Simulation summary

| Crystal | Space group | Theory | Remark | Volume [Å^3/atom] | lab value |
|---|---|---|---|---|---|
| FrNpTe2 | P63/mmc | r2SCAN+rVV10 | - | 42 | - |
| K2U3O8(IO3)4 | P-1 | r²SCAN | - | 17 | volume = 16.28 Å³/atom (293 K, diffraction) |
| La2SiP | Cmcm | HSE06 | - | 27 | - |
| orthorhombic Co2U3Ge7 | #65 | r²SCAN | - | 18 | - |
| orthorhombic TiZr3Te20 | #38 | r2SCAN+rVV10 | - | 34 | - |
| monoclinic Cu5Pt2Al | #12 | PET-OMat-S (machine-learned potential) | - | 13 | - |
| γ-WFe2O6 | - | r2SCAN+U | - | 11 | volume = 10.59 Å³/atom (diffraction) |
| chalcopyrite CuBS2 | - | HSE06+D3 | - | 14 | - |
| Fe2Te3O12 | P21/c | r2SCAN+rVV10 | not the ground state | 15 | - |
| rhombohedral WNb4 | #166 | PBEsol | - | 17 | - |
| ilmenite-type VCoO3 | #148 | PET-OMat-S (machine-learned potential) | - | 10 | - |
| monoclinic Fe4MoNb3Ti4 | #10 | PBEsol | - | 15 | - |